Calculations on hole transport in tetragonal Zn5SeS4 (I-4m2, tetragonal) with HSE06+SOC yield a maximum power factor divided by relaxation time at 300 K with a Seebeck coefficient magnitude of at least 100 μV/K of 9.1 ×10¹⁰ W/(m K² s).

Calculations on the point defect Vac_Fe^0 (site 1 of 2) in trigonal Fe3LaBa2O9 (P-3m1, trigonal) (supercell size: 45 atoms, reference: pure elements) with r²SCAN yield a defect formation enthalpy ΔH_f of 4.03 eV.

Calculations on a Mg_Sc-Si_Sc pair in cubic scandium oxide (Ia-3, cubic) with r²SCAN yield a (+2/+1) charge transition level above the VBM of 0.06 eV, a (+1/0) charge transition level above the VBM of 0.36 eV and a (0/-2) charge transition level above the VBM of 4.46 eV.

Calculations on monoclinic Pt6Ca2Sb (C2/m, monoclinic) with r²SCAN yield an unscreened Drude ħω_p of 3.82 eV, a lowest unscreened intraband plasma energy over electric-field directions of 3.43 eV, a position of the lowest plasmon resonance of 11.87 eV, a −ε′/ε″ (633 nm) of 0.31, a solar energy absorption of an opaque layer of 39 % and a daylight transmittance of a 10 nm film of 26 %.

Calculations on orthorhombic SnAu5Sc6 (Immm, orthorhombic) with r²SCAN yield an unscreened plasma frequency of 3.88 eV, a square root of the mean-square Fermi velocity of 4.37 ×10⁵ m/s, a ρ_0 × λ of 15.2 ×10⁻¹⁶ Ω m², a lowest Drude plasma frequency of 3.28 eV, a Drude plasma energy (maximum over directions) of 4.24 eV and a product of resistivity and electron mean free path along the most favourable axis of 12.9 ×10⁻¹⁶ Ω m².

Calculations on rhombohedral HfSi4C5 (R3m, rhombohedral) with r²SCAN yield a formation energy from the elements of -0.24 eV atom⁻¹.

With r2SCAN+SOC, we obtain for hexagonal GaSr6N5 (P6_3/mcm, hexagonal) (remark: The undoped crystal's own electrons and holes change the coefficient by 10 μV/K or more up to 10¹⁹ per cm³ at 600 K and up to 10²⁰ at 900 K, and the second set's often at heavier doping and lower temperature too. Those values, of which some even have their sign reversed, hang on the gap, and on giving electrons and holes the same relaxation time. r2SCAN usually makes a gap too narrow. HSE06 gives these bands a gap of 1.17 eV) an intrinsic conductivity normalised by the relaxation time τ at 300 K of 7.6e-05 ×10¹⁸ per Ω m s, an intrinsic conductivity normalised by the relaxation time τ at 600 K of 0.038 ×10¹⁸ per Ω m s and an intrinsic conductivity normalised by the relaxation time τ at 900 K of 0.41 ×10¹⁸ per Ω m s.

With r²SCAN, we obtain for trigonal Al2SrGe2O8 (P-3, trigonal) a wavenumber ν̃ of the most intense IR line of 781 cm⁻¹, an integrated intensity of the strongest infrared absorption band of 2835 km/mol, a combined IR intensity of all vibrational modes of 7574 km/mol and a highest longitudinal-optic (LO) polar mode frequency of 1148 cm⁻¹.

Calculations on tetragonal Cu2Nb (I4/mmm, tetragonal) (at the lattice parameters of MoCu2) with GGA-PBEsol yield a Debye temperature from elastic wave velocities of 395.2 K.

With LAK, we obtain for C15 Ir2Y a volume per atom of 18.4 A^3/atom. When it is measured, the volume is 17.75 Å³/atom (diffraction).

With PBE0, we obtain for trigonal GaYSe3 (P3m1, trigonal) a calculated minimum vertical band gap of 1.728 eV.

With rev-vdW-DF2, we obtain for rhombohedral Cd4MgS5 (R3m, rhombohedral) (remark: doubtful: it includes the strain energy of another functional's geometry) a formation energy from the elements of -0.87 eV atom⁻¹.

With r2SCAN+rVV10, we obtain for Rb3Ce2MgS6 (C2/m) an unscreened plasma frequency of 0.14 eV, a square root of the mean-square Fermi velocity of 0.12 ×10⁵ m/s, a ρ_0 × λ of 335 ×10⁻¹⁶ Ω m², a lowest Drude plasma frequency of 0.03 eV, a Drude plasma energy (maximum over directions) of 0.17 eV and a product of resistivity and electron mean free path along the most favourable axis of 224 ×10⁻¹⁶ Ω m².

Calculations on monoclinic Au5Sc (C2/m, monoclinic) with r²SCAN yield an average QTAIM atomic volume of Sc of 10.1 Å3 and an average QTAIM atomic volume of Au of 19.4 Å3.

With r²SCAN, we obtain for monoclinic Nb2Ta8Hf (C2/m, monoclinic) a reflectivity (450 nm) of 43 %, a reflectivity (550 nm) of 39 %, a reflectivity (633 nm) of 58 % and a reflectivity (650 nm) of 63 %.

Calculations on rhombohedral UY6O12 (R-3, rhombohedral) with r2SCANh yield a calculated minimum vertical band gap of 3.197 eV.

Calculations on Co5Rh6Al5 (Pmma) (double counting: fixed, kelvin: 600) with PBEsol+DMFT at 600 K with a fixed double counting, paramagnetic yield a band gap of the paramagnetic state from DMFT of 0.0 eV, an effective mass enhancement from dynamical mean-field theory of 2.20, a DMFT electronic specific heat coefficient per formula unit of 111.1 mJ/(mol K²), a largest long-lived local moment along one axis in paramagnetic DMFT of 1.10 μ_B and a largest instantaneous local magnetic moment along one axis from DMFT of 1.74 μ_B.

Calculations on Cs2CaThS4 (P2/m) with r2SCAN+rVV10 yield a calculated smallest direct band-gap energy E_g,dir of 2.55 eV and a calculated fundamental gap including spin–orbit effects of 2.42 eV.

Calculations on Sr2Ti6O11N2 (Cm) with r²SCAN yield an E(VB) − E(VB−1) of 0.24 eV.

Calculations on Li3Y3VS8 (R-3m) with r²SCAN yield a formation energy relative to the convex hull of 59 meV atom⁻¹, an E_coh of 4.88 eV atom⁻¹ and a ρ of 3.18 g/cc.

Calculations on HfMoC2 (R3m) with r²SCAN yield an unscreened plasma frequency of 0.92 eV, a square root of the mean-square Fermi velocity of 3.87 ×10⁵ m/s, a ρ_0 × λ of 312 ×10⁻¹⁶ Ω m², a lowest Drude plasma frequency of 0.30 eV, a Drude plasma energy (maximum over directions) of 1.11 eV and a product of resistivity and electron mean free path along the most favourable axis of 228 ×10⁻¹⁶ Ω m².

With r2SCAN and r2SCAN+rVV10, we obtain for tetragonal AlAgGeSe4 (I-4, tetragonal) an ε_inf of 7.11, an ε_0 − ε_∞ of 2.32, an optical refractive index of 2.67, a n_max − n_min of 0.021, a below-gap reflectance of 0.207 and an electronic contribution to the polarizability of 27.8 Å³ per formula unit.

With r²SCAN, we obtain for monoclinic InKGe2O6 (C2/c, monoclinic) a bulk modulus K of 96 GPa.

Calculations on C24H35I2NO5 (P1) with r2SCAN+SOC yield a r2SCAN gap with SOC of 3.46 eV.